Calculated properties

At the r2SCAN level, trigonal Pd$_2$Ga$_3$ in #164 shows a compression modulus of 119 GPa. According to r2SCAN, triclinic La$_4$Ti$_{26}$N$_{39}$ in #2 has a compression modulus of 167 GPa. According to r2SCAN+U, monoclinic Cu$_4$Co$_3$AlO$_8$ in #10 has a compression modulus of 197 GPa. According to r2SCAN, cubic MnPt$_{12}$In$_3$ in #229 has a compression modulus of 220 GPa. According to r2SCAN, Ca4SeS3 in P4/mmm has a compression modulus of 59 GPa. At the r2SCAN level, tetragonal Ca$_2$YZn$_2$ in #127 shows a compression modulus of 38 GPa. At the PET-MAD-S 1.6 (machine-learned potential) level, orthorhombic RhSn$_2$ in #70 shows a compression modulus of 89 GPa. According to r2SCAN, orthorhombic Zn$_2$GaO$_2$N in #36 has a compression modulus of 160 GPa. At the SevenNet-0 (machine-learned potential) level, rhombohedral CaSc$_2$SnO$_6$ in #146 shows a compression modulus of 144 GPa. According to SevenNet-0 (machine-learned potential), monoclinic Li$_2$MgSnSe$_4$ in #7 has a compression modulus of 27 GPa. According to MACE-MPA-0 (machine-learned potential), orthorhombic WCoGe in #62 has a compression modulus of 239 GPa. At the r2SCAN level, hexagonal Ti$_6$PtBi$_2$ in #189 shows a compression modulus of 106 GPa. At the r2SCAN level, tetragonal Cu$_3$SnS$_4$ in #121 shows a compression modulus of 81 GPa. At the BEEF-vdW level, magnesite (MgCO3) in R-3c shows a compression modulus of 100 GPa. When MgCO3 (R-3c) is measured, the bulk modulus is 114 GPa (Voigt-Reuss-Hill average of ultrasonic constants). According to r2SCAN, monoclinic LiUNbO$_6$ in #14 has a compression modulus of 105 GPa. According to r2SCAN+rVV10, MgHgZn2Se4 in I-42m has a compression modulus of 59 GPa. According to r2SCAN, tetragonal Fe$_5$Si$_3$ in #140 has a compression modulus of 188 GPa. In the lab, Fe5Si3 (P63/mcm) shows a bulk modulus of 172 GPa (Synchrotron XRD to 96 GPa). According to r2SCAN, orthorhombic ZrWCr in #74 has a compression modulus of 157 GPa. At the r2SCAN level, cubic W$_3$Pb in #223 shows a compression modulus of 246 GPa. According to r2SCAN, triclinic Nd$_2$Mo$_4$O$_{15}$ in #2 has a compression modulus of 50 GPa. According to r2SCAN, orthorhombic ordered Zr$_{0.25}$Ti$_{0.75}$C in #65 has a compression modulus of 250 GPa. At the r2SCAN+U level, rhombohedral MnIn$_2$SnO$_6$ in #146 shows a compression modulus of 167 GPa. At the PET-OMat-S (machine-learned potential) level, VWBC in Pmn21 (1 + 1 superlattice) shows a compression modulus of 265 GPa. At the r2SCAN level, orthorhombic NbNiB in #63 shows a compression modulus of 255 GPa.